Formula & Space group & Case & Functional & Result & lab value \\
\hline
Ti$_2$InN MAX phase & - & face: (0 0 1), rich: In & r2SCAN meta-GGA & (001) surface energy γ for the lowest-energy termination at the indium-rich limit 0.94 J/m2; (001) work function (most stable termination, In-rich limit) 3.90 eV & - \\
NaNi$_4$(CO$_3$)$_3$(OH)$_3$·3H$_2$O & P6$_3$, hexagonal & - & r²SCAN+U+rVV10 & hole effective mass along c 4.7 m_e & - \\
Pd$_4$PtAu & P4/mmm, tetragonal & - & r2SCAN meta-GGA & L* 87; redness (a*) 1; CIELAB yellow-blue coordinate b* 4; chroma in the CIE L*a*b* colour space 4 & - \\
Y$_2$NiPtC & P4/mmm, tetragonal & - & r2SCAN meta-GGA & yttrium electric field gradient (V$_{zz}$) -14.2 ×10²¹ V/m²; EFG asymmetry parameter η at the Y site 0.09; nickel electric field gradient (V$_{zz}$) -5.86 ×10²¹ V/m²; EFG asymmetry parameter η at the Ni site 0.00; magnitude of the Ni quadrupole coupling constant 23.0 MHz; highest zero-field quadrupole resonance frequency of the Ni nuclei 11.5 MHz & - \\
beta-tin monoselenide & - & - & rVV10 & volume 28.2 Å³/atom & SnSe (Fm-3m): volume = 27.27 Å³/atom (diffraction) \\
SrAg$_3$S$_3$ & R$\bar{3}$, rhombohedral & - & r2SCAN meta-GGA & spectral width of the indefinite-permittivity range 0.38 eV; mean imaginary dielectric constant ε₂ due to interband transitions at wavelengths of 800 to 2500 nm 4.5 & - \\
Na2CuNbS4 & P-42m & - & r²SCAN+rVV10 & sodium electric field gradient (V$_{zz}$) -1.08 ×10²¹ V/m²; EFG asymmetry parameter η at the Na site 0.27; magnitude of the Na quadrupole coupling constant 2.71 MHz; highest zero-field quadrupole resonance frequency of the Na nuclei 1.37 MHz; copper electric field gradient (V$_{zz}$) -1.30 ×10²¹ V/m²; EFG asymmetry parameter η at the Cu site 0.00 & - \\
ordered Zr$_{0.25}$Ti$_{0.75}$N (010) & Cmmm, orthorhombic & - & r²SCAN+rVV10 & surface energy per unit area 1.79 J/m2 & - \\